First-principles data

Within HSE06 hybrid DFT, Ba2CoN2 (space group C2/m) is found to have a theoretical E_g of 1.17 eV.

Within DFT (PBEsol), tetragonal magnesium cadmium telluride (MgCd4Te5) (space group I-4m2, No. 119) is found to have a theoretical E_g of 0.93 eV.

Within r2SCAN-L, orthorhombic palladium disulfide is found to have a theoretical E_g of 0.35 eV. Experiment gives it a band gap of 0.7 eV.

Within r2SCAN+rVV10, Mg(ClO4)2·2H2O (space group C2/m) is found to have a theoretical E_g of 6.45 eV.

Within HSE12s, trigonal cobalt aluminum silicide (Co2AlSi2) (space group P-3m1, No. 164) (-0.75% (10-10) biaxial strain) is found to have a theoretical E_g of 0.00 eV.

trigonal Au-In-Sn compound Au2In6Sn (10-10) (space group P-3m1, No. 164) (film thickness 12.1 Å) was studied in DFT (PBEsol), where its theoretical E_g equals 0.00 eV.

Ba2MgMoO6 (space group Fm-3m) was studied in sX-LDA, where its theoretical E_g equals 3.33 eV. Experiment gives Ba2MgMoO6 (Fm-3m) a band gap of 2.7 eV (powder, diffuse reflectance).

monoclinic InGeF3 (space group P21, No. 4) was studied in HSE06 hybrid DFT, where its theoretical E_g equals 2.56 eV.

tetragonal Nb-Pd compound Nb2Pd (space group P4/nmm, No. 129) (lattice fixed to that of V2Pd) was studied in HSE06 hybrid DFT, where its theoretical E_g equals 0.00 eV.

Within HSE06 hybrid DFT, monoclinic rubidium bismuth beryllium sulfide (RbBiBeS3) (space group P21/m, No. 11) is found to have a theoretical E_g of 2.62 eV.

RuOF2 (space group P21) was studied in HSE06 hybrid DFT, where its theoretical E_g equals 1.68 eV.

monoclinic silver zinc gallium selenide (AgZnGaSe3) (space group Cm, No. 8) was studied in r2SCAN meta-GGA, where its theoretical E_g equals 0.54 eV.